{"compound": "hexagonal GaP", "method": "HSE06", "theoretical band gap [eV]": 2.22, "lab value": "GaP (P63mc): band gap = 2.19 eV (nanostructure, film, 10 K, photoluminescence excitation)"}
{"compound": "ordered Cs₀.₅Rb₀.₅SrI₃", "space_group": "P4/mmm, No. 123", "system": "at a pressure of 4 GPa", "method": "PBEsol", "theoretical band gap [eV]": 3.57}